When Li4SeS [I41/amd] is calculated with DFT-HSE06, the computed bandgap is 4.0 eV. Experimentally, MgTe (F-43m) has a band gap of 3.6 eV. When NiAs-type MgTe [P63/mmc] (start: r²SCAN) is calculated with GW (G₀W₀@r²SCAN), the computed bandgap is 2.1 eV. When C20H16Br2 [P-1] (+0.8% biaxial strain in the (001) plane) is calculated with DFT (LDA), the computed bandgap is 3.3 eV. We ran DFT-r2SCAN on Li2V2O3(PO4)2 [P21212] and found that its computed bandgap is 2.1 eV. We ran DFT-r2SCAN on Mg2SbN3 [C2/c] and found that its computed bandgap is 1.9 eV. When the thallium silver chromium oxide Tl3AgCr4O14 [C2/c] is calculated with DFT-HSE06, the computed bandgap is 2.9 eV. We ran DFT-HSE06 on the thallium radium selenide Tl4RaSe7 [Pmn21] and found that its computed bandgap is 0.9 eV. We ran DFT-HSE06 on the lithium uranium oxide Li2UO4 [Pnma] and found that its computed bandgap is 4.0 eV. When the rubidium lithium chloride Rb2Li3Cl5 [Immm] is calculated with DFT-HSE06, the computed bandgap is 6.0 eV. Experiment gives AuCu3 (Fm-3m) a band gap of 0 eV (a metal, no gap). When AuCu3 intermetallic [R-3m] is calculated with WC, the computed bandgap is 0.0 eV. When the magnesium iron aluminum oxide MgFeAlO4 [P4122] is calculated with DFT-HSE06, the computed bandgap is 4.3 eV. When a (110)-oriented surface of IrRhIn2 intermetallic [Fm-3m] (6.8 Å film) is calculated with r²SCAN-L, the computed bandgap is 0.0 eV. In the lab, AgF2 (alpha-AgF2, Pbca) shows a band gap of 2.2 eV (ceramic, spectroscopic ellipsometry). When the silver fluoride AgF2 [I4/mcm] is calculated with DFT-HSE06, the computed bandgap is 1.0 eV. When the sodium lead cerium sulfide NaPb2CeS4 [P2/m] is calculated with r²SCAN+rVV10, the computed bandgap is 0.8 eV. We ran DFT-HSE06 on the barium silver scandium telluride BaAgScTe3 [Cmcm] and found that its computed bandgap is 1.1 eV. When the lutetium oxide Lu3O [P63/mcm] (-0.8% biaxial strain in the (10-10) plane) is calculated with DFT-HSE06, the computed bandgap is 0.0 eV. We ran DFT (LDA) on Ir3Ni intermetallic [P-6m2] and found that its computed bandgap is 0.0 eV. When RbSnClF2 [Cm] is calculated with r²SCAN+rVV10, the computed bandgap is 3.9 eV. As measured, unstrained ZrO2 (P21/c) has a band gap of 5.5 eV. We ran r²SCANh on antipolar orthorhombic ZrO2 (+1.6% biaxial strain in the (001) plane) and found that its computed bandgap is 5.0 eV. We ran r²SCAN+rVV10 on the scandium gallium hafnium oxide ScGaHfO5 [Pnma] and found that its computed bandgap is 4.2 eV. When the copper palladium fluoride CuPd2F6 [Pbca] is calculated with r²SCAN+rVV10, the computed bandgap is 1.3 eV. In experiments on Ba3SiO (Pnma), the band gap is 0.62 eV (orthorhombic inverse perovskite, ceramic, 300 K, diffuse reflectance). When orthorhombic antiperovskite Ba3SiO is calculated with DFT-HSE06, the computed bandgap is 0.7 eV. We ran DFT-PBEsol on the indium aluminum arsenide InAl3As4 [P-43m] (-0.8% uniaxial strain along [001]) and found that its computed bandgap is 1.3 eV. We ran DFT-r2SCAN on Zr6TiN6H2 [R-3m] and found that its computed bandgap is 0.0 eV.